Within r2SCAN+rVV10, the (100) surface of BaY2S4 [Pnma] (ending in Ba over S) is found to have a surface energy per unit area of 0.8 J/m^2.
cubic PdSb3 [Im-3] was studied in r2SCAN+rVV10, where its mean Pd Bader volume equals 20.3 Å3 and its mean Sb Bader volume equals 28.1 Å3.
rhombohedral GdKS2 [R-3m] was studied in HSE, where its computed E_gap equals 2.9 eV. Experiment gives GdKS2 (R-3m) a band gap of 3.76 eV (doped, band edge in photoluminescence excitation).
tetragonal CuFe2Ni [P4/mmm] (double counting: fixed, bands: pbesol, kelvin: 600) was studied in PBEsol+DMFT at 600 K with a fixed double counting, paramagnetic, where its paramagnetic DMFT band gap equals 0.0 eV, its largest PM-state long-lived site magnetic moment along one axis calculated with DMFT equals 2.19 Bohr magnetons and its largest equal-time local moment along one axis in DMFT equals 2.56 Bohr magnetons.